* F5Mn3O [C2/m]: r²SCAN+U energy above the hull (EAH) 41 meV per atom, D(E_F) 0.22 per eV per atom, bare Sommerfeld coefficient 4.59 mJ/(mol K²), theoretical density 4.12 g/cm³
* CoZn2Zr6 [P-62m]: r²SCAN energy above the hull (EAH) 22 meV per atom, cohesive energy (E_coh) 4.84 eV atom⁻¹, D(E_F) 1.09 per eV per atom, bare Sommerfeld coefficient 23.13 mJ/(mol K²), theoretical density 6.92 g/cm³
* InTi2Zn [P4/mmm]: r²SCAN energy above the hull (EAH) 20 meV per atom, cohesive energy (E_coh) 3.57 eV atom⁻¹, D(E_F) 0.34 per eV per atom, bare Sommerfeld coefficient 3.24 mJ/(mol K²), theoretical density 6.61 g/cm³
* Ga9Mg3Pd2 [Immm]: r²SCAN energy above the hull (EAH) 18 meV per atom, cohesive energy (E_coh) 3.07 eV atom⁻¹, D(E_F) 0.22 per eV per atom, bare Sommerfeld coefficient 7.4 mJ/(mol K²), theoretical density 6.36 g/cm³
* C3Si2Ti5 MAX phase: r²SCAN energy above the hull (EAH) 13 meV per atom, cohesive energy (E_coh) 6.46 eV atom⁻¹, D(E_F) 0.28 per eV per atom, bare Sommerfeld coefficient 6.5 mJ/(mol K²), theoretical density 4.46 g/cm³
* CdSnAsP [R3m]: r²SCAN+rVV10 isochoric molar heat capacity at 50 K 36.4 J/(mol K), isochoric molar heat capacity at 100 K 63.2 J/(mol K), isochoric molar heat capacity at 200 K 86.0 J/(mol K), isochoric molar heat capacity at 298 K 92.8 J/(mol K), isochoric molar heat capacity at 600 K 98.0 J/(mol K), isochoric molar heat capacity at 1000 K 99.2 J/(mol K)
* AgBi2Pd5 [I4/mmm]: r²SCAN energy above the hull (EAH) 79 meV per atom, cohesive energy (E_coh) 3.64 eV atom⁻¹, D(E_F) 0.38 per eV per atom, bare Sommerfeld coefficient 7.20 mJ/(mol K²), theoretical density 12.15 g/cm³, ΔH_f (incl. SOC) -0.099 eV atom⁻¹
* cristobalite-type BPO4 [I-4], at 4 GPa: PET-OMAD-S (machine-learned potential) frequency of the lowest Γ-point optical mode (negative values denote imaginary frequencies) 247.4 cm^-1, directionally averaged linear coefficient of thermal expansion (CTE) at 300 K 7.869 ×10⁻⁶ K⁻¹, Grüneisen parameter at 300 K 0.686, molar heat capacity at constant pressure and 300 K 78.84 J/(mol K), 298.15 K entropy 62.52 J/(mol K) [experiment: BPO4 (I-4) at ambient pressure: linear thermal expansion coefficient 9.4 10⁻⁶/K (powder, 298 to 1173 K, high-temperature X-ray diffraction)]
* Hf6RhSe2 [P-62m]: r²SCAN energy above the hull (EAH) 116 meV per atom, cohesive energy (E_coh) 6.13 eV atom⁻¹, D(E_F) 0.49 per eV per atom, bare Sommerfeld coefficient 10.44 mJ/(mol K²), theoretical density 12.77 g/cm³, ΔH_f (incl. SOC) -0.718 eV atom⁻¹
* AgAl3Ni2 [P4/mmm], (110) surface, 4.1 Å film: PBEsol+DMFT Sommerfeld coefficient γ 8.166 mJ/(mol K²)
* Ga6IrLa [P4/mmm]: r²SCAN energy above the hull (EAH) 3 meV per atom, cohesive energy (E_coh) 4.09 eV atom⁻¹, D(E_F) 0.34 per eV per atom, bare Sommerfeld coefficient 6.48 mJ/(mol K²), theoretical density 8.24 g/cm³, ΔH_f (incl. SOC) -0.572 eV atom⁻¹
* LiO3Ru [P2_1/m]: PBEsol+DMFT Sommerfeld coefficient γ 9.860 mJ/(mol K²)
* GaNTi2 [R-3m]: PBEsol+DMFT Sommerfeld coefficient γ 5.048 mJ/(mol K²)
* MnMoP2 [P6_3/mmc]: r²SCAN energy above the hull (EAH) 3 meV per atom, cohesive energy (E_coh) 4.54 eV atom⁻¹, D(E_F) 0.44 per eV per atom, bare Sommerfeld coefficient 4.12 mJ/(mol K²), theoretical density 6.34 g/cm³
* melt-quenched amorphous Al-La-Y-Hf-O (cation ratio Al:La:Y:Hf = 41:30:21:8): r²SCAN+rVV10 (remark: a learned potential made the glass) phonon contribution to the entropy at 300 K 2.39 k_B per atom, zero-point energy 69.6 meV per atom
* AuFeZr2 [P4/mmm]: r²SCAN energy above the hull (EAH) 74 meV per atom, cohesive energy (E_coh) 5.19 eV atom⁻¹, D(E_F) 0.74 per eV per atom, bare Sommerfeld coefficient 7.00 mJ/(mol K²), theoretical density 9.82 g/cm³, ΔH_f (incl. SOC) -0.339 eV atom⁻¹
* NiS6Ti3 [P-31c]: r²SCAN energy above the hull (EAH) 0.0 meV per atom, cohesive energy (E_coh) 5.04 eV atom⁻¹, D(E_F) 0.42 per eV per atom, bare Sommerfeld coefficient 9.9 mJ/(mol K²), theoretical density 3.82 g/cm³ [experiment: Ni0.3333TiS2 (alloy): Sommerfeld coefficient 10 mJ/(mol K²)]
* AlBaSnZn2 [I4mm]: r²SCAN energy above the hull (EAH) 34 meV per atom, cohesive energy (E_coh) 2.74 eV atom⁻¹, D(E_F) 0.34 per eV per atom, bare Sommerfeld coefficient 4.00 mJ/(mol K²), theoretical density 5.69 g/cm³, ΔH_f (incl. SOC) -0.373 eV atom⁻¹
* ZrZnSb2 [Amm2]: r²SCAN energy above the hull (EAH) 65 meV per atom, cohesive energy (E_coh) 3.48 eV atom⁻¹, D(E_F) 0.53 per eV per atom, bare Sommerfeld coefficient 5.04 mJ/(mol K²), theoretical density 7.39 g/cm³, ΔH_f (incl. SOC) -0.422 eV atom⁻¹
* Sr2Au4GaGe3 [P-4m2]: r²SCAN energy above the hull (EAH) 1 meV per atom, cohesive energy (E_coh) 3.73 eV atom⁻¹, D(E_F) 0.38 per eV per atom, bare Sommerfeld coefficient 9.0 mJ/(mol K²), theoretical density 9.71 g/cm³, ΔH_f (incl. SOC) -0.568 eV atom⁻¹
* AlCo4Sc3 [Pmmm]: r²SCAN energy above the hull (EAH) 49 meV per atom, cohesive energy (E_coh) 4.63 eV atom⁻¹, D(E_F) 0.30 per eV per atom, bare Sommerfeld coefficient 5.68 mJ/(mol K²), theoretical density 5.74 g/cm³
* Al2HfTa [Cmmm]: r²SCAN frequency of the lowest Γ-point optical mode (negative values denote imaginary frequencies) 75.76 cm^-1, directionally averaged linear coefficient of thermal expansion (CTE) at 300 K 7.430 ×10⁻⁶ K⁻¹, Grüneisen parameter at 300 K 1.428, molar heat capacity at constant pressure and 300 K 93.76 J/(mol K), 298.15 K entropy 122.36 J/(mol K)
* GeMg2Rh4Zr [P4/mmm]: r²SCAN energy above the hull (EAH) 12 meV per atom, cohesive energy (E_coh) 5.10 eV atom⁻¹, D(E_F) 0.24 per eV per atom, bare Sommerfeld coefficient 4.56 mJ/(mol K²), theoretical density 8.65 g/cm³
* CoCu2Ni [R3m]: PBEsol+DMFT Sommerfeld coefficient γ 44.76 mJ/(mol K²)
* Y5Ir19Si12 [P-62m]: r²SCAN energy above the hull (EAH) 0.0 meV per atom, cohesive energy (E_coh) 6.93 eV atom⁻¹, D(E_F) 0.25 per eV per atom, bare Sommerfeld coefficient 21.2 mJ/(mol K²), theoretical density 13.19 g/cm³, ΔH_f (incl. SOC) -1.015 eV atom⁻¹
* AlLaPt4 [Cmmm]: r²SCAN energy above the hull (EAH) 0.0 meV per atom, cohesive energy (E_coh) 6.14 eV atom⁻¹, D(E_F) 0.28 per eV per atom, bare Sommerfeld coefficient 3.96 mJ/(mol K²), theoretical density 14.29 g/cm³, ΔH_f (incl. SOC) -1.063 eV atom⁻¹
* Cu2PtTi [Cmcm]: PBEsol+DMFT Sommerfeld coefficient γ 10.716 mJ/(mol K²)
* Ga3Ni4Ti2 [C2/m]: r²SCAN energy above the hull (EAH) 72 meV per atom, cohesive energy (E_coh) 4.52 eV atom⁻¹, D(E_F) 0.60 per eV per atom, bare Sommerfeld coefficient 12.69 mJ/(mol K²), theoretical density 7.64 g/cm³
* AlCr4Mo [F-43m]: PBEsol+DMFT Sommerfeld coefficient γ 10.656 mJ/(mol K²)
* BPt2 [Fddd]: r²SCAN energy above the hull (EAH) 16 meV per atom, cohesive energy (E_coh) 6.12 eV atom⁻¹, D(E_F) 0.26 per eV per atom, bare Sommerfeld coefficient 1.86 mJ/(mol K²), theoretical density 16.93 g/cm³, ΔH_f (incl. SOC) -0.238 eV atom⁻¹
* Al2Ni3Pt3 [Pmmm]: r²SCAN energy above the hull (EAH) 16 meV per atom, cohesive energy (E_coh) 5.41 eV atom⁻¹, D(E_F) 0.44 per eV per atom, bare Sommerfeld coefficient 8.24 mJ/(mol K²), theoretical density 13.04 g/cm³, ΔH_f (incl. SOC) -0.624 eV atom⁻¹
* Br3FPd [C2/m]: r²SCAN energy above the hull (EAH) 76 meV per atom, cohesive energy (E_coh) 2.31 eV atom⁻¹, D(E_F) 0.21 per eV per atom, bare Sommerfeld coefficient 2.50 mJ/(mol K²), theoretical density 5.16 g/cm³